Computed values

Formula & Space group & System & Method & Mean atomic volume [Å³/atom] & measured \\
\hline
protactinium diantimonide & P4/nmm & - & r²SCAN & 28 & - \\
LiTaCoGa & F$\bar{4}$3m & - & GGA-PBE & 14 & - \\
SbSCl & Pnma & - & HSE06+D3 & 24 & - \\
MgHfO3 & R3c & - & vdW-DF-cx & 11 & - \\
TlYSe$_2$ & P$\bar{3}$m1 & - & HSE & 30 & - \\
Ge$_5$Si$_3$ & P3m1 & - & Tersoff (force field) & 22 & - \\
silver & - & - & GFN1-xTB (tight binding) & 19 & volume 17.06 Å³/atom (diffraction) \\
BaInSnH & P3m1 & - & r²SCAN & 27 & - \\
ScAlN$_2$ & P4/mmm & -1.5% axial strain in the [110] direction & CHGNet 0.3.0 (machine-learned potential) & 10 & - \\
MgCdS$_2$ & P3m1 & +3% axial strain in the [0001] direction & PET-OMAD-S+D3(BJ) (machine-learned potential) & 23 & - \\
PrAuPb & P6$_3$/mmc & - & r²SCAN & 27 & - \\
rocksalt barium telluride & - & +1.5% axial strain in the [110] direction & LDA & 41 & unstrained BaTe (Fm-3m): volume 42.62 Å³/atom (diffraction) \\
AlInPAs & R3m & - & GFN1-xTB (tight binding) & 24 & - \\
gallium phosphide & - & - & LDA & 20 & volume 20.24 Å³/atom (diffraction) \\
NbPtGe & Pnma & - & r²SCAN & 16 & - \\
CaLa3Co4O12 & Im-3 & - & PBE+U & 12 & - \\
bismuth niobate & Pnna & - & MACE-MPA-0+D3(BJ) (machine-learned potential) & 14 & volume 13.83 Å³/atom (diffraction) \\
(C$_3$N$_3$Cl$_3$)(Cl$_2$)$_3$ & R3 & - & PBE+D3 & 26 & - \\
YAlCl & P$\bar{3}$m1 & - & r2SCAN+rVV10 & 25 & - \\
YLuNi$_2$Sb$_2$ & P$\bar{4}$m2 & - & LDA & 19 & - \\
Cs$_2$SnI$_4$Br$_2$ & I4/mmm & - & r2SCAN+rVV10 & 41 & - \\
Zn$_2$Ta$_2$VO$_8$ & C2/c & - & PBE+U & 12 & - \\
Ba$_5$Te$_3$F$_4$ & P4/mmm & - & r2SCAN+rVV10 & 28 & - \\
Ba$_2$AgF$_7$ & C2/m & - & r²SCAN & 17 & - \\